1. AuAlCr4S8 in F-43m, no. 216: DFT (r2SCAN) incompressibility 97 GPa
2. V2WCr2 in R-3m: DFT (r2SCAN) incompressibility 247 GPa
3. delafossite AgGaO2 in R-3m, no. 166: DFT (LDA) incompressibility 174 GPa; vs experiment: bulk modulus = 172 GPa (delafossite, powder, high-pressure X-ray diffraction)
4. rhombohedral Sb in R-3m: vdW-DF2, Reuss's bound, as under hydrostatic pressure incompressibility 15 GPa; vs experiment: bulk modulus = 38.3 GPa (298 K)
5. Ba3Au2Al7 in R-3m, no. 166: DFT (r2SCAN) incompressibility 55 GPa
6. TiZr2MoN4 in P3m1, no. 156: PET-OMat-S (machine-learned potential) incompressibility 249 GPa
7. MgHf4N5 in I4/m, no. 87: DFT-PBEsol incompressibility 259 GPa
8. KTlPb2Cl6 in R3, no. 146: r2SCAN+rVV10 incompressibility 18 GPa